| formula | symmetry | experimental value | method | result |
|---|---|---|---|---|
| orthorhombic RaHfSeS₂ | Ima2 | - | DFT (r2SCAN) | high-frequency dielectric constant ε∞ 8.39 |
| orthorhombic PbAcO₂Cl | Cmcm | - | DFT (r2SCAN) | high-frequency dielectric constant ε∞ 4.39; min ω_opt(Γ) 74 1/cm; wavenumber of the highest vibrational mode at the Brillouin zone center with TO–LO splitting 523 1/cm; mean infrared-active phonon frequency 128 1/cm |
| monoclinic Sc₄N₂S₃ | C2/m | - | DFT (r2SCAN) | high-frequency dielectric constant ε∞ 6.93; min ω_opt(Γ) 134 1/cm; wavenumber of the highest vibrational mode at the Brillouin zone center with TO–LO splitting 794 1/cm |
| WOBr4 | I4 | - | DFT (r2SCAN) | high-frequency dielectric constant ε∞ 6.09 |
| PbCl2 | Fm-3m | PbCl2 (Pnma): electronic permittivity = 4.5 (square of refractive index) | DFT (r2SCAN) | high-frequency dielectric constant ε∞ 4.29 |
| orthorhombic potassium fluoride KF₅ | Imm2 | - | DFT (r2SCAN) | high-frequency dielectric constant ε∞ 2.50 |
| NaPF6 | P63 | - | DFT (r2SCAN) | high-frequency dielectric constant ε∞ 1.67 |
| monoclinic lithium scandium bromide LiScBr₄ | P2/c | - | DFT (r2SCAN) | high-frequency dielectric constant ε∞ 3.73; lowest optic-mode frequency ω_opt,min 44 1/cm; wavenumber of the highest vibrational mode at the Brillouin zone center with TO–LO splitting 332 1/cm; summed width of the hyperbolic frequency windows 160 1/cm |
| monoclinic sodium protactinium oxide NaPa₃O₈ | C2/m | - | DFT (r2SCAN) | high-frequency dielectric constant ε∞ 5.22 |
| hexagonal CdHf(CN₂)₃ | P6̄c2 | - | DFT (r2SCAN) | high-frequency dielectric constant ε∞ 3.94; min ω_opt(Γ) 25 1/cm; wavenumber of the highest vibrational mode at the Brillouin zone center with TO–LO splitting 2274 1/cm |
| hexagonal thallium magnesium chloride | P6₃/mmc | - | DFT (r2SCAN) | high-frequency dielectric constant ε∞ 3.49 |
| orthorhombic strontium magnesium fluoride | Cmcm | - | DFT (r2SCAN) | high-frequency dielectric constant ε∞ 2.09; min ω_opt(Γ) -111 1/cm; wavenumber of the highest vibrational mode at the Brillouin zone center with TO–LO splitting 653 1/cm |
| Ruddlesden-Popper strontium orthotitanate | I4/mmm | electronic permittivity = 4.5 (powder, infrared reflectivity fit) | DFT (r2SCAN) | high-frequency dielectric constant ε∞ 4.55; min ω_opt(Γ) 117 1/cm; wavenumber of the highest vibrational mode at the Brillouin zone center with TO–LO splitting 727 1/cm; frequency of the softest polar mode 135 1/cm; zero-frequency birefringence 4.62 |
| trigonal lanthanum cerium tantalum oxide LaCeTaO₆ | P321 | - | DFT (r2SCAN) | high-frequency dielectric constant ε∞ 5.05; min ω_opt(Γ) 37 1/cm; wavenumber of the highest vibrational mode at the Brillouin zone center with TO–LO splitting 748 1/cm; mean infrared-active phonon frequency 90 1/cm |
| monoclinic potassium bismuth molybdenum oxide K₅BiMoO₄ | P2₁ | - | DFT (r2SCAN) | high-frequency dielectric constant ε∞ 4.86; lowest optic-mode frequency ω_opt,min 23 1/cm; wavenumber of the highest vibrational mode at the Brillouin zone center with TO–LO splitting 939 1/cm; in-phase vibration frequency of K and its periodic replicas 112 1/cm |
| monoclinic RbB₅C | Pm | - | DFT (r2SCAN) | high-frequency dielectric constant ε∞ 5.93; min ω_opt(Γ) 134 1/cm; wavenumber of the highest vibrational mode at the Brillouin zone center with TO–LO splitting 1188 1/cm |